Computed values

formula; space group; system; theory; remark; result; experimental value
Yb2FeS4 thiospinel; -; -; r2SCAN meta-GGA; -; average volume per atom 22.7 Å³/atom; volume 22.73 Å³/atom (diffraction)
SrIn2Se4; Fddd; Li on Sr's site, site 16f at 0.12 0.37 0.12; r2SCAN+rVV10 with HSE06 band edges; further charges may be stable; "no. of unpaired e⁻ (charge 0) 1; no. of unpaired e⁻ (charge -1) 0.00"; -
Zr3Pd2PtAl3; No. 189; -; r2SCAN meta-GGA; -; "unscreened plasma energy of the conduction electrons 2.94 eV; minimum unscreened plasma energy over polarizations 1.00 eV; lowest plasmon excitation energy 16.03 eV; absorptance averaged over the solar spectrum in the opaque limit 43 %; visible light transmittance of a 10 nm film 20 %; hyperbolic window width 0.32 eV"; -
InGaF6; No. 148; -; DD-r2SCANH with spin-orbit coupling; -; bandgap difference (lowest direct − fundamental, DD-r2SCANH) 0.07 eV; -
ZnFe3S4; No. 215; -; r2SCAN meta-GGA; "not the ground state; doubtful"; enthalpy of formation -0.02 eV/atom; -
Mg2TeSe; I-42d; interstitial H, in the growth that favours it most; r2SCAN+rVV10 with HSE06 band edges; -; formation energy (EF = Eg/2) 1.97 eV; -
Ba3Ga2SnSi; No. 44; -; r2SCAN meta-GGA; -; "real part of the relative permittivity at 633 nm 8.6; Im(ε) at 633 nm 14"; -
La3CuSiS7(11-20) surface; No. 173; terminated by a half-occupied layer of Cu2Si2S2, with 2 S beneath, from the bulk band edges; HSE06 hybrid DFT; -; surface ionisation energy 5.96 eV; -